- strontium azide (Fddd): PBE+D3 (remark: of the electrons alone, at long wavelengths) refractive index 1.72, refractive index anisotropy (Δn) 0.396
- sodium molybdate (Fd3̄m): DFT-LDA (remark: of the electrons alone, at long wavelengths) refractive index 1.74, refractive index anisotropy (Δn) 0.000; vs observed: refractive index 1.714
- PbNi(BO₃)₂ (R3̄): HSE06, on the structure from r²SCAN+U, of the electrons alone, at long wavelengths refractive index 2.020, refractive index anisotropy (Δn) 0.160
- 6H-B Ba₃NiSb₂O₉, geometry: r2SCAN-rVV10: PBEsol+U (remark: on the structure from r²SCAN+rVV10, of the electrons alone, at long wavelengths) refractive index 2.18, refractive index anisotropy (Δn) 0.0514
- wurtzite ZnS (P63mc), on the r2SCAN+D4 structure: DFT (r2SCAN) (remark: of the electrons alone, at long wavelengths) refractive index 2.32, refractive index anisotropy (Δn) 0.0238; vs observed: ZnS (phase not stated): refractive index 2.3 (visible spectrum); ZnS (wurtzite, P63mc): size of the birefringence 0.004 (single crystal, at 1400 nm)
- calcium tungstate (I4₁/a), r2SCAN-optimized structure: r²SCAN with spin-orbit coupling, by independent particles and with the shift to HSE06's gap, at long wavelengths refractive index 1.98, refractive index anisotropy (Δn) 0.0425; vs observed: refractive index 1.918 (scheelite, at 589 nm), size of the birefringence 0.016 (scheelite, single crystal, at 589 nm)
- hexagonal perovskite Ba₅Nb₄O₁₅: DFT-LDA (remark: of the electrons alone, at long wavelengths) refractive index 2.28, refractive index anisotropy (Δn) 0.132
- trirutile magnesium tantalate: r²SCAN0 (remark: of the electrons alone, at long wavelengths) refractive index 2.04, refractive index anisotropy (Δn) 0.0874; vs observed: refractive index 2.07 (in the basal plane, direct focusing in a polarizing microscope)